DFT results

r²SCAN+rVV10 run on K2GeSeS2 (P-1) finished: principal component of the electric field gradient at the germanium site = -8.33 ×10²¹ V/m², EFG asymmetry parameter η at the Ge site = 0.85, magnitude of CQ(Ge) = 39.5 MHz, highest-frequency Ge NQR line = 6.18 MHz, principal component of the electric field gradient at the selenium site = 39.3 ×10²¹ V/m², EFG asymmetry parameter η at the Se site = 0.12
r²SCAN+rVV10 run on BaSn2Bi (Cmcm) finished: imaginary part of the dielectric constant due to interband transitions at 3 eV = 12, imaginary part of the dielectric constant due to interband transitions at 5 eV = 5.3
r2SCAN run on In3Al2P2As3 (R3m), biaxial ε∥ = -1%, (0001) plane (remark: without LO-TO splitting) finished: highest Γ-point phonon frequency = 438 cm-1
r²SCAN+rVV10 run on BaS(100) on Te(10-10) finished: ideal work of separation (W_sep) = 0.412 J/m2, shortest distance across the interface = 2.91 angstrom, interface dipole (ID) = -1.07 eV
r2SCAN run on DyMoO4F (P21/c) finished: specific heat capacity at constant volume cV (T = 298 K) = 0.391 kJ/(kg K)
LDA run on Nb5Ge2Sb (I4/mcm) finished: DOS within ~0.4 eV of EF = 0.587 states/eV per atom
HSE06 run on half-Heusler TbNiSb (F-43m), p-type carriers finished: thermoelectric power (TEP) at 300 K with doping of 1e+18 per cubic centimetre = 446 uV/K, thermoelectric power (TEP) at 300 K with doping of 1e+19 per cubic centimetre = 253 uV/K, thermoelectric power (TEP) at 300 K with doping of 1e+20 per cubic centimetre = 92 uV/K, thermoelectric power (TEP) at 300 K with doping of 1e+21 per cubic centimetre = 24 uV/K
WC run on CrB-type scandium monosilicide (Cmcm), biaxial ε∥ = +1%, (100) plane finished: DOS within ~0.2 eV of EF = 0.540 states/eV per atom, ⟨vF⟩ = 4.194 10⁵ m/s, elastic strain energy = 2.555 meV/atom, mean in-plane normal stress in the tension-positive convention = 2.133 GPa
r2SCAN run on Rb3Tl2PuO6 (C2/m) finished: heat of formation = -1.78 eV atom⁻¹
r²SCAN+rVV10 run on Ca3SnBi4 (Pmn21), 119Sn Mössbauer resonance finished: Sn IS vs. CaSnO3 or SnO2 = 2.45 mm/s, ΔEQ(Sn) = 0.89 mm/s, principal component of the electric field gradient at the tin site = -10.3 ×10²¹ V/m², EFG asymmetry parameter η at the Sn site = 0.47
r²SCAN+rVV10 run on RbPuSnCl6 (P312) finished: heat of formation = -1.99 eV atom⁻¹
r2SCAN run on Ba6Ag3Zn (P21/m) finished: saturation magnetization = 0.007 T, spin polarisation at the Fermi level = -19 %
r2SCAN run on RaAuO2 (C2/m) finished: hole eff. mass (18° from [101]) = 0.78 m_e, b-axis hole mass mh,b = 1.2 m_e, hole eff. mass (15° from [10−1]) = 1.9 m_e
r2SCAN run on SrCaNi4Sn2 (P-6m2) finished: plasma frequency = 4.97 eV, Fermi-surface rms average of vF = 5.78 ×10⁵ m/s, ρ0λ product = 12.0 ×10⁻¹⁶ Ω m², minimum plasma frequency = 2.16 eV, maximum Drude plasma frequency = 5.89 eV, ρλ product along the best axis = 8.71 ×10⁻¹⁶ Ω m²
Boltzmann equation in r²SCAN, with Pt's mass set to 24.3 run on MgZnPtO4 (P4122), temperature: 300, grain: 20, mass of: Pt, mass: 24.3 finished: average lattice thermal conductivity at 300 K (BTE, r2SCAN) with the atomic mass of one element changed = 23.42 W/m·K, largest eigenvalue of κ_lat (r2SCAN, phonon BTE, T = 300 K, one element's mass altered) = 24.69 W/m·K, lowest directional κL at 300 K (r2SCAN, phonon BTE, mass of one element altered) = 22.78 W/m·K, lattice thermal conductivity anisotropy κ_max/κ_min at 300 K with one element's mass changed (BTE, r2SCAN) = 1.08, κ_lat (avg., isotopically pure, 300 K, r2SCAN-BTE, mass of one element modified) = 24.08 W/m·K, mean relative phonon linewidth at 300 K (BTE, r2SCAN, one element's mass changed) = 0.83 %
optB86b-vdW run on AlB2-type uranium diboride finished: volume per atom = 11.0 Å³/atom; vs measured: volume = 11.28 Å³/atom (diffraction)